VNi15In4 in P4/mmm, no. 123; r²SCAN with spin–orbit coupling; μ₀M_spin: 0.13 T
Sr2YGeS5 in Cmc21, no. 36; r2SCAN (remark: metallic, and in good metals electrons carry most of the heat); Pugh's ratio B/G: 1.81; longitudinal elastic wave velocity (v_l): 4.64 km s⁻¹; speed of sound (transverse waves): 2.62 km s⁻¹; average sound speed v_avg: 2.91 km s⁻¹; Θ_D: 299 K; minimum lattice thermal conductivity κ_min: 0.65 W/(m·K)
Na2CeInS4 in P2/m, no. 10; r2SCAN; volume per atom: 23 Å³ per atom
Li2Sn(OH)6·2H2O in P21/c, no. 14; r²SCAN+rVV10; incompressibility: 49 GPa
Ba2Ta15O32 in R-3, no. 148, neutral oxygen vacancy defect, 6c site (0, 0, 0.24), under O-rich conditions; r2SCAN; defect formation energy without geometry optimisation: 6.09 eV; change in total magnetic moment: 0.0 μ_B
CuCr3(PO4)4 in Pm, no. 6, absolute temperature 600 K; r²SCAN+U; κ_lat: 5.3 W/(m·K); κ_lat without phonon-isotope scattering: 5.3 W/(m·K); lattice thermal conductivity at a grain size of 100 nm: 3.8 W/(m·K); phonon thermal diffusivity: 1.6 mm²/s; isochoric heat capacity Cv: 3.36 MJ/(m³ K); heat-capacity-weighted anharmonic linewidth-to-frequency ratio in percent: 2.4
beta-antimony tetroxide in C2/c, no. 15; r²SCAN+rVV10; formation energy: -1.6 eV atom⁻¹ [experiment: Sb2O4 (orthorhombic, Pna21): formation enthalpy -214 kcal/mol (298 K)]
K2La2Ti3O10 in I4/mmm, electrons; HSE06 with spin–orbit coupling; Seebeck coefficient at 300 K and a carrier concentration of 1e+18 cm⁻³: -464 μV K⁻¹; Seebeck coefficient at 300 K and a carrier concentration of 1e+19 cm⁻³: -266 μV K⁻¹; Seebeck coefficient at 300 K and a carrier concentration of 1e+20 cm⁻³: -79 μV K⁻¹
HoNiSn in Pnma, no. 62; r2SCAN (remark: metallic, and in good metals electrons carry most of the heat); Pugh's ratio B/G: 2.13; longitudinal elastic wave velocity (v_l): 4.13 km s⁻¹; speed of sound (transverse waves): 2.22 km s⁻¹; average sound speed v_avg: 2.48 km s⁻¹; Θ_D: 273 K; minimum lattice thermal conductivity κ_min: 0.65 W/(m·K)
Mg3Fe2O7 in Cmc21, no. 36; r²SCAN+U (remark: without LO-TO splitting); ω_max(Γ): 657 1/cm
BaPd2Sb in Pmmn, no. 59; r²SCAN+rVV10; ω_p: 3.75 eV; root mean square (RMS) electron velocity on the Fermi surface: 5.64 ×10⁵ m/s; product of electrical resistivity ρ and carrier mean free path λ: 22.2 ×10⁻¹⁶ Ω m²; lowest Drude plasma frequency: 1.43 eV; maximum plasma energy ħω_p: 5.00 eV; ρλ along the most favorable axis: 13.3 ×10⁻¹⁶ Ω m²
FeSi64 in P-43m, no. 215; r2SCAN; √⟨u²⟩ per Cartesian component for Fe at 298 K: 0.088 Å; √⟨u²⟩ per Cartesian component for Si at 298 K: 0.076 Å
Cs2PbZn2S4 in C2/m, no. 12; r²SCAN+rVV10 shifted to the HSE06 gap; theoretical blueshift of the absorption onset from the bandgap: 0.77 eV; energy at which direct absorption first reaches 10 per micrometre: 3.83 eV; α_dir(589 nm): 0.00 per μm; η_max of an ideal 0.5 μm thick solar cell (direct transitions only): 3.5 %
lithium trihydrogen selenite in Pc, no. 7; HSE06; volume per atom: 12 Å³ per atom [experiment: volume 10.77 Å³/atom (diffraction)]
Sr2PdCu4Si3 in P-4m2, no. 115; r2SCAN; ratio of absorption cross-section to particle volume for a small sphere suspended in water at wavelengths of 400 to 700 nm: 27 μm²/μm³; ratio of absorption cross-section to particle volume for a small sphere suspended in water at wavelengths of 700 to 1350 nm: 6.7 μm²/μm³
Zr3V2Zn in P4/mmm, no. 123; PBEsol (remark: not the ground state; doubtful); volume per atom: 18 Å³ per atom